Ni3H4 in Pm-3m; PBEsol, quasi-harmonic to first order, at constant pressure, with the electrons' part, if any; Cp at 300 K (PBEsol): 102.2 J/(mol K)
YPd2In in Fm-3m; PET-OMAD-S (machine-learned potential); minimum optical phonon frequency ω_min at the Γ point (imaginary modes negative): 78.30 1/cm; αV/3 (300 K): 16.21 10⁻⁶/K; Grüneisen coefficient at a temperature of 300 K: 2.504; Cp at 300 K: 100.76 J/(mol K); third-law entropy at 298.15 K: 174.28 J/(mol K)
hcp Sc in P63/mmc; PET-OMAD-S (machine-learned potential); minimum optical phonon frequency ω_min at the Γ point (imaginary modes negative): 135.3 1/cm; αV/3 (300 K): 9.018 10⁻⁶/K; Grüneisen coefficient at a temperature of 300 K: 0.781; Cp at 300 K: 24.00 J/(mol K); third-law entropy at 298.15 K: 34.72 J/(mol K) [experimental value: linear thermal expansion coefficient 10 10⁻⁶/K, Grüneisen parameter 1.16 (hcp (α), 298 K), heat capacity 25.6 J/(mol K) (298 K), standard entropy 34.64 J/(mol K) (hexagonal, 298.15 K)]
trigonal MgZn2Se2Te in P3m1; PBEsol; minimum optical phonon frequency ω_min at the Γ point (imaginary modes negative): 36.37 1/cm; αV/3 (300 K): 6.417 10⁻⁶/K; Grüneisen coefficient at a temperature of 300 K: 0.665; Cp at 300 K: 142.08 J/(mol K); third-law entropy at 298.15 K: 223.26 J/(mol K)
orthorhombic CoAlSi in Pnma; a learned potential, harmonic, at constant volume, on a structure that the potential relaxed and DFT didn't; harmonic phonon heat capacity at 298 K calculated with a machine-learned potential: 63.0 J/(mol K)
KF in Fm-3m; LDA; αV/3 (300 K): 25.66 10⁻⁶/K; Grüneisen coefficient at a temperature of 300 K: 1.522; Cp at 300 K: 48.28 J/(mol K); third-law entropy at 298.15 K: 62.04 J/(mol K) [experimental value: linear thermal expansion coefficient 31.4 10⁻⁶/K (cubic), Grüneisen parameter 1.45 (298 K, thermal expansion), heat capacity 11.5 cal/(mol K) (273 K), standard entropy 67 J/(mol K) (298 K)]
tetragonal LiFeP in P4/nmm, double counting: fixed, kelvin: 600; PBEsol+DMFT at 600 K with a fixed double counting, paramagnetic; calculated paramagnetic-phase band gap from dynamical mean-field theory: 0.0 eV; mass enhancement m*/m from DFT+DMFT: 1.7; coefficient of the T-linear electronic heat capacity per formula unit in DMFT: 7.2 mJ/(mol K²); largest long-lived local moment of the paramagnet along a single axis from dynamical mean-field theory: 0.5 μB; largest equal-time local moment along one axis in DMFT: 1.84 μB [experimental value: LiFeP (P4/nmm): Sommerfeld coefficient 16.08 mJ/(mol K²) (at low temperatures, from the heat capacity above Tc, on a polycrystal)]
LiTi4Si4 in C2/m; a learned potential, harmonic, on a structure that the potential relaxed and DFT didn't; ω_upper/ω_lower of the lowest phonon gap (MLIP, 1 if none): 1.08; MLIP zero-point energy E_ZPE: 55.9 meV atom⁻¹; harmonic lattice entropy at 298 K from ML force field phonons: 180.9 J/(mol K)
half-Heusler MgNiBi; PBEsol; minimum optical phonon frequency ω_min at the Γ point (imaginary modes negative): 157.0 1/cm; αV/3 (300 K): 15.07 10⁻⁶/K; Grüneisen coefficient at a temperature of 300 K: 1.689; Cp at 300 K: 73.68 J/(mol K); third-law entropy at 298.15 K: 108.27 J/(mol K)
TbPd2PtSi in P4mm; PBEsol, quasi-harmonic to first order, at constant pressure, with the electrons' part, if any; Cp at 300 K (PBEsol): 120.5 J/(mol K)
tetragonal Ag2HgF4 in P43212; a learned potential, harmonic, on a structure that the potential relaxed and DFT didn't; ω_upper/ω_lower of the lowest phonon gap (MLIP, 1 if none): 1.17; MLIP zero-point energy E_ZPE: 31.3 meV atom⁻¹; harmonic lattice entropy at 298 K from ML force field phonons: 270.2 J/(mol K)
triclinic RbInSn2Te6 in P1, element: Rb; a learned potential, harmonic, on a structure that the potential relaxed and DFT didn't; ω_upper/ω_lower of the lowest phonon gap (MLIP, 1 if none): 1.47; MLIP zero-point energy E_ZPE: 18.7 meV atom⁻¹; harmonic lattice entropy at 298 K from ML force field phonons: 490 J/(mol K); rubidium phonon band centre from a machine-learned interatomic potential: 59 1/cm
tetragonal LiZn2FeO4 in I4/mmm; a learned potential, quasi-harmonic to first order, at constant pressure, on a structure that the potential relaxed and DFT didn't; heat capacity at constant pressure at 300 K by a learned potential: 165.6 J/(mol K)
trigonal Ta2BSe2 in P-3m1; r²SCAN+rVV10, harmonic; upper-to-lower edge frequency ratio of the lowest phonon band gap (r2SCAN, 1 if no gap): 2.23; r2SCAN ZPE: 47.6 meV atom⁻¹; DFT (r2SCAN) vibrational entropy at T = 298 K: 136.5 J/(mol K)
hexagonal Zr3Ru3As2P in P-62m; a learned potential, harmonic, at constant volume, on a structure that the potential relaxed and DFT didn't; harmonic phonon heat capacity at 298 K calculated with a machine-learned potential: 207.0 J/(mol K)
Rb2NaYSb2 in P-4m2, temperature: 300; PET-MAD, anharmonic (SCPH), at 300 K, on a structure that the potential relaxed and DFT didn't; volume at 300 K from SCPH with a machine-learned potential: 38.43 Å3/atom; vibrational entropy at 300 K from SCPH with a machine-learning potential: 274.2 J/(mol K)
β-TaON in P21/c; PBEsol, quasi-harmonic to first order, at constant pressure; Cp at 300 K (PBEsol): 53.4 J/(mol K)
tetragonal Cr2ReO6 in P42/mnm; PET-OMat, quasi-harmonic to first order, at constant pressure, on a structure that the potential relaxed and DFT didn't; heat capacity at constant pressure at 300 K by a learned potential: 165.6 J/(mol K)
hexagonal LaCuSi in P63/mmc; PBEsol, quasi-harmonic to first order, at constant pressure, with the electrons' part, if any; Cp at 300 K (PBEsol): 72.6 J/(mol K)
tetragonal KIr2Te2 in I4/mmm, element: Te; a learned potential, harmonic, on a structure that the potential relaxed and DFT didn't; ω_upper/ω_lower of the lowest phonon gap (MLIP, 1 if none): 1; MLIP zero-point energy E_ZPE: 23.1 meV atom⁻¹; harmonic lattice entropy at 298 K from ML force field phonons: 201.0 J/(mol K); tellurium phonon band centre from a machine-learned interatomic potential: 136 1/cm; √⟨u²⟩ per Cartesian direction for Te at T = 298 K (machine-learned force field): 0.082 Å
LiIO3 in P63; PET-OMAD-S (machine-learned potential); third-law entropy at 298.15 K: 107.95 J/(mol K)
cubic BaF2; PET-OMAD-S (machine-learned potential); αV/3 (300 K): 20.59 10⁻⁶/K; Grüneisen coefficient at a temperature of 300 K: 1.899; Cp at 300 K: 72.54 J/(mol K); third-law entropy at 298.15 K: 98.94 J/(mol K) [experimental value: Grüneisen parameter 1.57 (fluorite, thermal expansion data), heat capacity 71.04 J/(mol K) (300.69 K), standard entropy 96.4 J/(mol K) (298 K)]
zinc-blende GaAs in F-43m; PET-OMAD-S (machine-learned potential); αV/3 (300 K): 6.344 10⁻⁶/K; Grüneisen coefficient at a temperature of 300 K: 0.709; Cp at 300 K: 46.88 J/(mol K); third-law entropy at 298.15 K: 67.50 J/(mol K) [experimental value: linear thermal expansion coefficient 5.8 10⁻⁶/K (300 K), Grüneisen parameter 0.75 (high-temperature value, thermal expansion), heat capacity 50.6 J/(mol K) (zincblende, 300 K), standard entropy 64.2 J/(mol K) (zincblende, 298.15 K)]
trigonal Nd3N2Se in P-3m1; a learned potential, quasi-harmonic to first order, at constant pressure, on a structure that the potential relaxed and DFT didn't; heat capacity at constant pressure at 300 K by a learned potential: 138.6 J/(mol K)
rhombohedral SrTaN2 in R-3m; PBEsol, quasi-harmonic to first order, at constant pressure, with the electrons' part, if any; Cp at 300 K (PBEsol): 84.0 J/(mol K)
orthorhombic Rb2PtP2 in Cmcm, element: Rb; r²SCAN+rVV10, harmonic, at constant volume; CV(298 K) from r2SCAN harmonic phonons: 117.0 J/(mol K)
half-Heusler TiIrSb; PET-OMAD-S (machine-learned potential); minimum optical phonon frequency ω_min at the Γ point (imaginary modes negative): 181.1 1/cm; αV/3 (300 K): 2.362 10⁻⁶/K; Grüneisen coefficient at a temperature of 300 K: 0.577; Cp at 300 K: 70.38 J/(mol K); third-law entropy at 298.15 K: 100.20 J/(mol K)
tetragonal Sc2AlSi2 in P4/mbm; PBEsol, quasi-harmonic to first order, at constant pressure; Cp at 300 K (PBEsol): 112.5 J/(mol K)
cubic ZrC; PBEsol; αV/3 (300 K): 5.453 10⁻⁶/K; Grüneisen coefficient at a temperature of 300 K: 1.583; Cp at 300 K: 37.88 J/(mol K); third-law entropy at 298.15 K: 32.68 J/(mol K) [experimental value: linear thermal expansion coefficient 6.7 10⁻⁶/K (fcc), heat capacity 38 J/(mol K), standard entropy 33.32 J/(mol K) (298 K)]
NaLi2Co3O6 in C2/m; PBEsol; αV/3 (300 K): 12.02 10⁻⁶/K; Grüneisen coefficient at a temperature of 300 K: 1.508; Cp at 300 K: 223.4 J/(mol K); third-law entropy at 298.15 K: 169.9 J/(mol K)
RbLaO2 in R-3m; PET-MAD, harmonic, at constant volume, on a structure that the potential relaxed and DFT didn't; harmonic phonon heat capacity at 298 K calculated with a machine-learned potential: 91.2 J/(mol K)
half-Heusler MgCuSn; PET-MAD, by thermodynamic integration; uMLIP-predicted melting point: 901 K; heat of fusion by a universal potential: 58.8 kJ/mol; ΔV_fus/V from a universal MLIP: 2.8 %